Se (P3221)
functional: r²SCAN+SOC
r²SCAN energy gap with spin-orbit interaction: 1.24 eV
measured: Se (hexagonal selenium, P3121): band gap = 1.8 eV (quoted experimental value)

Rb4Th2(P2Se6)3 (P-1), As-for-Se substitution (As(Se)), Wyckoff position 2i (0.11, 0.27, 0.83)
functional: HSE06
remark: further charges may be stable
trap level Et − Ev (+1/-1): 1.01 eV
trap depth Ec − Et (+1/-1): 1.32 eV

VCo6Al5 (Cmmm)
functional: r2SCAN
second-order elastic constant C11: 366 GPa
second-order elastic constant C12: 64.4 GPa
second-order elastic constant C13: 113 GPa
second-order elastic constant C22: 365 GPa
second-order elastic constant C23: 109 GPa
second-order elastic constant C33: 351 GPa

fersmite (CaNb2O6), start: r²SCAN
functional: GW (G0W0 from r²SCAN)
calculated band-gap energy: 5.81 eV

BaMgO2 (Pnma)
functional: r2SCAN
ΔHf: -2.77 eV/atom

α-MoB2
functional: HSE06
remark: doubtful: it includes the strain energy of another functional's geometry
ΔHf: -0.26 eV/atom
measured: formation enthalpy = -96.3 kJ/mol (hexagonal, 298 K)

Li2Ti4Cu3 (I4/mmm)
functional: r²SCAN+rVV10
calculated band-gap energy: 0.00 eV

SrMg3Au2 (P6/mmm)
functional: r2SCAN
gold 5d occupation number per atom: 9.8
band center ε_5d − EF of occupied Au states: -4.94 eV

Ni2MnGa (I4/mmm), (101) surface, ending in Mn over Ni
functional: r2SCAN
electron work function: 3.77 eV

AlGeSe (P2/m)
functional: r²SCAN+rVV10
G-modulus: 21 GPa
elastic modulus: 52 GPa

CsCl-type RbF
functional: DD-r²SCANH with spin-orbit coupling
calculated band-gap energy: 11.83 eV
measured: RbF (rocksalt, Fm-3m): band gap = 10.5 eV (80 K, direct, Γ15(3/2)-Γ1 interband threshold, optical absorption)

Mg3Fe2O7 (Cmc21), (1 0 0) face, MgO-terminated, with O beneath, from the bulk band edges
functional: r²SCAN+U
surface ionization potential (IP): 5.17 eV

MgPdF6 (P-31c), at 300 K
functional: r2SCAN
phonon thermal conductivity in the a direction inside one 100 nm grain: 4.6 W/m-K
lattice thermal conductivity κL of an individual 100 nm crystallite along the b axis: 4.6 W/m-K
c-axis lattice thermal conductivity of a single 100 nm grain: 7.0 W/m-K

LiAl(NH2)4 (P21/c), Mg-for-Li substitution (Mg(Li)), chemical potentials set by the host's decomposition products
functional: r²SCAN+rVV10 with HSE06 band edges
remark: further charges may be stable
defect formation energy at mid-gap: -0.09 eV

ordered Ba0.5Ca0.5MgGe (P-3m1)
functional: r2SCAN
plasma frequency ωp: 1.45 eV
square root of the mean-square Fermi velocity: 4.80 ×10⁵ m/s
resistivity–mean free path product (ρλ): 117 ×10⁻¹⁶ Ω m²
ħω_p,min: 1.37 eV
maximum plasma energy ħω_p: 1.60 eV
ρλ product along the best axis: 105 ×10⁻¹⁶ Ω m²

CuH6N2Br (C2/c), Te substituting for Br, 25% Te
functional: HSE06+D3(BJ)
calculated largest Eg near the Fermi energy: 2.109 eV
calculated gap between the highest occupied and lowest unoccupied levels: 0.597 eV
net magnetic moment of the simulation cell (spin only): 1 μB
largest local magnetic moment (spin contribution): 0.303 μB

Au5InSi (P4/mmm)
functional: r2SCAN
ΔHf: -0.07 eV/atom

2H-MoTe2 (P63/mmc), Te-site vacancy (V(Te)), at the defect's most favorable μ limit
functional: r²SCAN+rVV10 with HSE06 band edges
formation energy at the VBM for charge state 0: 2.40 eV
formation energy at the VBM for charge state -1: 3.26 eV
formation energy at the VBM for charge state -2: 4.88 eV

YTlGeI6 (P312)
functional: LDA
calculated band-gap energy: 2.36 eV

ε-Cu3Sn (Pmmn), biaxially strained by -3.6% in the (010) plane
functional: r2SCAN
frequency of the lowest Γ-point optical mode (negative values denote imaginary frequencies): 95.96 cm^-1

ordered ZnGe0.5Si0.5N2 (P21), Zn-site vacancy (V(Zn)), site 2a: 0.08 0 0.37
functional: r²SCAN with HSE06 band edges
remark: further charges may be stable
spectral width of the emission at T = 300 K (e⁻ capture, initial q = -1): 0.55 eV

Cs4OIBr (P21/m)
functional: r²SCAN+rVV10
mean Cs Bader volume: 41.7 Å^3
mean O Bader volume: 21.3 Å^3
mean I Bader volume: 63.5 Å^3
mean Br Bader volume: 45.7 Å^3

SrMg2 (Fd-3m)
functional: r2SCAN
perceptual lightness L*: 90
a* value: -3
b* value: 22
CIELAB chroma: 22

MgHfIn2 (P4/mmm)
functional: r2SCAN
optical reflectivity R at 450 nm: 64 %
optical reflectivity R at 550 nm: 58 %
optical reflectivity R at 633 nm: 57 %
optical reflectivity R at 650 nm: 56 %